Calculated properties

When In<sub>2</sub>Co<sub>2</sub>Sr (space group I4/mmm) is calculated with GGA-PBEsol (remark: doubtful: the cell is unstable against strain in DFT), the C<sub>11</sub> is 106.5 GPa, the C<sub>12</sub> is 47.68 GPa, the C<sub>13</sub> is 57.62 GPa, the C<sub>33</sub> is 91.32 GPa and the C<sub>44</sub> is -52.38 GPa.
We ran HSEsol on RuCu2Ti (space group F-43m) (remark: doubtful: the cell is unstable against strain in DFT) and found that its C<sub>11</sub> is 188.3 GPa, its C<sub>12</sub> is 199.6 GPa and its C<sub>44</sub> is 88.08 GPa.
We ran GGA-PBEsol on Li<sub>2</sub>CaAs<sub>2</sub> (space group P-3m1) (remark: doubtful: the cell is unstable against strain in DFT) and found that its C<sub>11</sub> is 22.30 GPa, its C<sub>12</sub> is 58.24 GPa, its C<sub>13</sub> is 27.41 GPa, its C<sub>33</sub> is 87.62 GPa and its C<sub>44</sub> is 35.96 GPa.
We ran r²SCAN on Ba<sub>4</sub>N<sub>2</sub>S (space group Fd-3m) (remark: doubtful: the cell is unstable against strain in DFT) and found that its C<sub>11</sub> is 35.45 GPa, its C<sub>12</sub> is 43.28 GPa and its C<sub>44</sub> is 14.95 GPa.
Experimentally, MoSe2 (P63/mmc) has a C11 of 191 GPa (single crystal, micro-Brillouin light scattering), a C12 of 49 GPa (single crystal, micro-Brillouin light scattering), a C33 of 54.9 GPa (femtosecond pump-probe), a C44 of 17.75 GPa (Raman spectroscopy) and a C66 of 71 GPa (single crystal, micro-Brillouin light scattering). When 2H-MoSe2 (space group P63/mmc) is calculated with AM05 (remark: it relaxed far from the starting structure; from a calculation that gave no moduli), the C<sub>11</sub> is 100 GPa, the C<sub>12</sub> is 20.9 GPa, the C<sub>13</sub> is 0.1 GPa, the C<sub>33</sub> is 0.3 GPa, the C<sub>44</sub> is 0.1 GPa and the C<sub>66</sub> is 39.8 GPa.
We ran PET-OMAD-S (machine-learned potential) on Pb<sub>5</sub>In<sub>2</sub> (space group R-3m) and found that its C<sub>11</sub> is 39.50 GPa, its C<sub>12</sub> is 42.55 GPa, its C<sub>13</sub> is 30.58 GPa, its C<sub>33</sub> is 64.29 GPa and its C<sub>44</sub> is -1.10 GPa.
We ran r²SCAN on WZnSi2 (space group I-4m2) (remark: doubtful: the cell is unstable against strain in DFT) and found that its C<sub>11</sub> is 148.8 GPa, its C<sub>12</sub> is 293.4 GPa, its C<sub>13</sub> is 98.69 GPa, its C<sub>33</sub> is 265.1 GPa and its C<sub>44</sub> is -0.67 GPa.
We ran MACE-MPA-0 (machine-learned potential) on PdNi<sub>3</sub>Mn (space group I4mm) and found that its C<sub>11</sub> is 145.7 GPa, its C<sub>12</sub> is 176.6 GPa, its C<sub>13</sub> is 145.0 GPa, its C<sub>33</sub> is 205.5 GPa and its C<sub>44</sub> is 105.7 GPa.
When CdAgLaSb<sub>2</sub> (space group P3m1) is calculated with PET-OMAD-S (machine-learned potential) (remark: doubtful: the cell is unstable against strain in DFT), the C<sub>11</sub> is 89.14 GPa, the C<sub>12</sub> is 47.23 GPa, the C<sub>13</sub> is 36.19 GPa, the C<sub>33</sub> is 76.61 GPa and the C<sub>44</sub> is -7.11 GPa.
We ran r²SCAN on Zr<sub>2</sub>Sn<sub>2</sub>O (space group P4/mmm) (remark: doubtful: the cell is unstable against strain in DFT) and found that its C<sub>11</sub> is 129.5 GPa, its C<sub>12</sub> is 183.5 GPa, its C<sub>13</sub> is 58.92 GPa, its C<sub>33</sub> is 112.8 GPa and its C<sub>44</sub> is -28.74 GPa.
We ran GGA-PBEsol on SnHfO<sub>4</sub> (space group I4<sub>1</sub>/amd) (remark: doubtful: the cell is unstable against strain in DFT) and found that its C<sub>11</sub> is 307.4 GPa, its C<sub>12</sub> is 102.3 GPa, its C<sub>13</sub> is 131.1 GPa, its C<sub>33</sub> is 422.1 GPa and its C<sub>44</sub> is 59.66 GPa.
We ran LDA on YRb<sub>3</sub>Cl<sub>6</sub> (space group R-3) and found that its C<sub>11</sub> is 39.34 GPa, its C<sub>12</sub> is 25.41 GPa, its C<sub>13</sub> is 12.61 GPa, its C<sub>33</sub> is 16.38 GPa and its C<sub>44</sub> is 0.27 GPa.